First-principles data

Ba3Sr3As2PBr3 in Cm, +2.4% equibiaxial strain in (010)
functional: MS2
theoretical band gap: 1.6 eV

Cu2Zn3Ga in P-3m1
functional: DFT (r2SCAN)
theoretical band gap: 0.0 eV

Y4ZnS3 in I4/mmm
functional: DFT (r2SCAN)
modulus of rigidity: 52.6 GPa
Young's modulus: 130 GPa
Poisson's ratio (μ): 0.24
ρ_calc: 4.86 g/cc
bulk modulus: 83.9 GPa
elastic anisotropy (universal index): 0.89

Ca3Au4Ga7 in C2/m
functional: DFT (r2SCAN)
Ca-3d N(EF) per eV per Ca atom: 0.35
Au-5d N(EF) per eV per Au atom: 0.074
Ga-4s N(EF) per eV per Ga atom: 0.060
Ga-4p N(EF) per eV per Ga atom: 0.34

Ca2Ga3Ge in Cm
functional: DFT (r2SCAN)
theoretical band gap: 0.0 eV

orthorhombic Cr7C3
functional: vdW-DF3-opt2
lattice parameter along the a axis: 4.474 Å
lattice constant b: 6.874 Å
unit-cell edge length c: 12.001 Å
measured: a = 4.526, b = 7.01, c = 12.142 Å (diffraction, on the paper's own axes)

Pb2B2O5 in P1, boron vacancy (V_{B}), 1a position (0.49, 0.86, 0.39), optimal growth conditions for forming this defect
functional: r2SCAN with HSE06 band edges
remark: further charges may be stable
defect formation energy at mid-gap: 2.43 eV

PrInO3 perovskite, substitutional magnesium impurity at the indium site (Mg_{In}), in the growth regime where the defect forms most readily
functional: r2SCAN with HSE06 band edges
energy of formation for net charge +1 with the electron chemical potential at the VBM: 1.24 eV
energy of formation for net charge 0 with the electron chemical potential at the VBM: 1.51 eV
energy of formation for net charge -1 with the electron chemical potential at the VBM: 2.13 eV

AlSiSe3 in P-31m, calculated at 300 K
functional: r2SCAN+rVV10
lattice thermal conductivity (kL): 7.8 W/(m·K)
isotopically pure κph: 8.0 W/(m·K)
lattice thermal conductivity at a grain size of 100 nm: 4.8 W/(m·K)
lattice component of thermal diffusivity: 4.8 mm²/s
volumetric heat capacity at constant volume: 1.63 MJ/(m³ K)
anharmonic linewidth/frequency (heat-capacity-weighted, %): 1.9

LaRh6Ge3Si in P-6m2
functional: DFT (r2SCAN)
Ge quadrupolar coupling constant CQ (absolute value): 37.5 MHz
Ge NQR frequency ν_NQR (highest line): 6.21 MHz
Vzz(Si): 0.69 ×10²¹ V/m²
asymmetry parameter η of the Si EFG tensor: 0.00

TiRuAl2Si2 in F222
functional: DFT (r2SCAN)
atomic volume: 14 Å3/atom

Cu2ScInO4 in P-3m1, calculated at 300 K
functional: DFT (r2SCAN)
intragranular κ_lat along the a axis (grain size 100 nm): 9.7 W/(m·K)
b-axis lattice thermal conductivity of a single 100 nm grain: 9.7 W/(m·K)
lattice thermal conductivity along the c axis within a single 100 nm grain: 12 W/(m·K)